1. Ce₂Ni₂₁B₆ [Fm-3m, No. 225]: r2SCAN meta-GGA mean atomic volume 10.3 Å3/atom; vs measured: volume 10.50 Å³/atom (diffraction)